DFT results

crystal; space group; method; lattice constant a [Å]; observed
zinc-blende HgSe; F-43m, no. 216; r²SCAN+D3; 6.149; a = 6.08 Å